Nb3W [P4/mmm] (spin-orbit: if heavy) was studied in Eliashberg theory (on r2SCAN's linear response, with PBEsol's spin-orbit correction), where its intrinsic coherence length ξ0 (r²SCAN, SOC-corrected where applicable) equals 32 nm, its relative spread of the superconducting gap over the Fermi surface (r2SCAN, with any SOC correction) equals 43 % and its r2SCAN λ⟨ω²⟩ with spin-orbit correction where applied equals 312 meV².
Cr₈InGa [P4/m, tetragonal] (SL with (m, n) = (1, 1)) was studied in DFT-PBEsol (remark: not the ground state; doubtful), where its spectral reflectance at 589 nm equals 62.55 %, its n(589 nm) equals 4.758, its n(193 nm) equals 1.564 and its k (193 nm) equals 2.175.
Within DFT-r2SCAN, Cs₃Ag₂F₇ [I4/mmm, tetragonal] is found to have an atomic volume of 19.2 Å3/atom.
rhombohedral mercury titanate [R3c, rhombohedral] was studied in DFT-r2SCAN, where its atomic volume equals 11.5 Å3/atom.
Within optB88-vdW, rock-salt ZrN [Fm-3m] is found to have an atomic volume of 12.1 Å3/atom. As measured, it has a volume of 11.99 Å³/atom (diffraction).
Sr₆Ga₅N [R3̄c, rhombohedral] was studied in DFT-r2SCAN, where its enthalpy of formation equals -0.59 eV per atom.
Within DFT-r2SCAN, Sr3Pt2Ge4 [C2/m] is found to have an interband imaginary permittivity ε″ at 3 eV of 8.5 and an interband imaginary permittivity ε″ at 5 eV of 5.3.
CoPdSi₄ [R3̄m, rhombohedral] was studied in DFT (LDA), where its enthalpy of formation equals -0.46 eV per atom.
Within r2SCAN+rVV10, Al₃Sc(111)/rock salt-type HfC(110) is found to have an interface distance d_int of 2.08 angstrom.
Within vdW-DF3-opt2, W₃Zn₂CdAl₆ [Fmmm, orthorhombic] is found to have an electronic density of states near the Fermi level (within about 0.4 eV) of 0.139 states/eV per atom and a mixing energy relative to WZnAl₂ and WCdAl₂ in the I4/mmm structure of 12.57 meV per atom.
Within DFT-r2SCAN, ZrCu₂ [I4/mmm, tetragonal] is found to have a lightness (L*) of 78, a CIELAB red-green coordinate a* of 3, a b* of 5 and a chroma C* of 6.
Within rev-vdW-DF2, Ga2SeS [R3m] is found to have an enthalpy of formation of -0.64 eV per atom.
Within DFT-r2SCAN, Ti₂TaPt₃ [Imma, orthorhombic] is found to have a volume magnetization μ0M of 0.14 T and a spin polarization at the Fermi level of 9 %.
SnB2S4 [P21/c] was studied in r2SCAN+SOC, where its spin splitting ΔEVB equals 0.00 meV, its valence-band spin-splitting strength αv equals 0.00 eV Å, its CB spin splitting equals 0.00 meV and its conduction-band spin-splitting coefficient α equals 0.00 eV Å.
V₂Mo₂O₁₁ [R3̄m, rhombohedral] was studied in r2SCAN+rVV10, where its theoretical bandgap energy equals 0.95 eV.
Within r2SCAN+SOC, CB electrons in rubidium tetrabromoaurate(III) (RbAuBr₄) [P2₁/c, monoclinic] (remark: The undoped crystal's own electrons and holes change the coefficient by 10 μV/K or more up to 10¹⁸ per cm³ at 900 K, and the second set's often at heavier doping and lower temperature too. Those values hang on the gap, and on giving electrons and holes the same relaxation time. r2SCAN usually makes a gap too narrow) is found to have a Seebeck coefficient at 600 K and a carrier concentration of 1e+18 cm⁻³ of -753 μV/K, a Seebeck coefficient at 600 K and a carrier concentration of 1e+19 cm⁻³ of -554 μV/K, a Seebeck coefficient at 600 K and a carrier concentration of 1e+20 cm⁻³ of -355 μV/K and a Seebeck coefficient at 600 K and a carrier concentration of 1e+21 cm⁻³ of -151 μV/K.